Simulation summary

* calcium tantalum oxynitride in Pmc21, no. 26: r²SCAN formation energy -2.67 eV per atom
* Mn2ClF3 in Imm2, no. 44: r²SCAN+U density ρ 3.59 g/cm3, signed distance to the hull of all other phases (positive above) 100 meV atom⁻¹
* MnCuKTe2 in I-4m2, no. 119: a test of r²SCAN's magnetic order (no splitting calculated) average altermagnetic spin splitting (HSE06) 0.000 eV
* zinc-blende ZnSe, -1.6% uniaxial strain parallel to [001]: PBEsol volume per atom 22.2 Å³ per atom; vs experiment: unstrained ZnSe (F-43m): volume = 22.76 Å³/atom (diffraction)
* Hf3GeO8 in P2/c: a symmetry test for piezoelectricity absolute value of the piezoelectric charge constant d_33 along the c axis 0.0 pC/N, max. k_t² 0.0 %, d_33,max 0.0 pC/N, piezoelectric coefficient e_33 along the direction of its maximum 0.00 C/m², maximum effective transverse piezoelectric coefficient e31,f 0.00 C/m², maximum longitudinal piezoelectric voltage coefficient 0 mV m/N
* NbZr2HfN4 in P-6m2, no. 187: PBEsol lowest Γ-point phonon frequency excluding acoustic modes (imaginary reported as negative) 104.6 cm^-1, ρ_ab (phonon-limited, 300 K) 94.55 μΩ-cm, phonon contribution to the c-axis resistivity at 300 K 15.43 μΩ-cm, total EPC strength λ 0.508, electron mean free path at 300 K 4.791 nm
* zirconium germanate(001) surface in I41/a, no. 88, 7.9 Å thick: PBEsol surface ionisation energy 7.53 eV
* BiNaRb2Cl6 in Fm-3m, no. 225: the Bethe-Salpeter equation (on r²SCAN's bands) E_b^BSE (lowest singlet exciton) 1.138 eV, splitting between the lowest singlet and the lowest bright exciton 0.000 meV, total oscillator strength of the first bright excitonic transition 2.01 per nm³, polarization-maximized oscillator strength of the lowest bright excitonic transition 2.0 per nm³, exciton singlet–triplet splitting 819.9 meV
* Ag16O5 in P-42m: r²SCAN ω_p,min over all directions 0.08 eV, largest principal plasma frequency 2.27 eV, root-mean-square Fermi speed ⟨v_F²⟩^(1/2) 6.48 10⁵ m/s, product of bulk resistivity and electron mean free path 104.9 10⁻¹⁶ Ω m², ρ × λ (best axis) 70.0 10⁻¹⁶ Ω m², transport spin polarisation P_t (negative for minority spin) 0.0 %
* TaCuK2Se4 in Fddd, no. 70: r²SCANh volume per atom 29.6 Å³ per atom; vs experiment: volume = 28.92 Å³/atom (293 K, diffraction)
* ordered AlAs0.5P0.5 in R-3m, no. 166: PBEsol bulk modulus 98 GPa
* RuNi2LaB2 in Cccm, no. 66: r²SCAN volume per atom 12.2 Å³ per atom
* cubic indium phosphide in F-43m, no. 216, under 4 GPa pressure: r²SCAN computed bandgap energy 1.32 eV; vs experiment: InP (F-43m): band gap = 1.3 eV (p-type)
* Sr3ZnSb2O9 in P-3m1: HSE06 computed bandgap energy 2.51 eV
* TiSrN2 in P4/nmm, no. 129: PET-OMAD, quasi-harmonic to first order (on a structure that the potential relaxed and DFT didn't) mean linear thermal expansivity at 300 K calculated with a machine-learned force field (MLFF) 6.5 ×10⁻⁶ K⁻¹, linear thermal expansivity α averaged over 300–1000 K with a machine-learned force field 7.7 ×10⁻⁶ K⁻¹, thermodynamic Grüneisen parameter at 300 K computed with a machine-learned interatomic potential 1.06, linear thermal expansion coefficient along the a axis at 300 K from a machine-learning potential 10.8 ×10⁻⁶ K⁻¹, b-axis CTE at 300 K (ML potential) 10.8 ×10⁻⁶ K⁻¹, thermal expansion coefficient along the c axis at 300 K from a machine-learned potential -2.1 ×10⁻⁶ K⁻¹
* Al3Ga2ScN6(010) surface in C2/m, no. 12, 13.4 Å thick: PBE0 computed smallest direct gap 2.198 eV